Calculated properties

NaAlP2S6 (space group Fdd2) was studied in r²SCAN, where its formation energy from the elements equals -0.8 eV per atom. NaCl-type HgO (relaxed from the rocksalt structure) was studied in MACE-MPA-0 (machine-learned potential), where its formation energy from the elements equals -0.3 eV per atom. In experiments on HgO (Pnma), the formation enthalpy is -91 kJ/mol (298 K, Kubaschewski thermochemical tables). Within r2SCAN+rVV10, C12H22Br2MgN10O6 (space group P-1) is found to have a formation energy from the elements of -0.4 eV per atom. Within MACE-MPA-0 (machine-learned potential), LaSc2NS2 (space group P-3m1) is found to have a formation energy from the elements of -1.8 eV per atom. Within PBEsol, VMo4Si10 (space group I4/mmm) is found to have a formation energy from the elements of -0.6 eV per atom. Within r2SCAN+rVV10, NiRh2S4 (space group Fd-3m) is found to have a formation energy from the elements of -0.6 eV per atom. Ga3AlN4 (space group R3m) was studied in MACE-MPA-0 (machine-learned potential), where its formation energy from the elements equals -0.8 eV per atom. Within r2SCAN+rVV10, Tl3TaSe3S (space group R3m) is found to have a formation energy from the elements of -0.7 eV per atom. CrPd9Sn2 (space group P4/mmm) was studied in r²SCAN, where its formation energy from the elements equals -0.4 eV per atom. K2UAs2Se6 (space group P-1) was studied in r2SCAN+rVV10, where its formation energy from the elements equals -0.9 eV per atom. Mg4Co7P6 (space group Im-3m) was studied in r²SCAN, where its formation energy from the elements equals -0.5 eV per atom. Ca2NiCu3 (space group P63/mmc) was studied in r²SCAN, where its formation energy from the elements equals -0.1 eV per atom.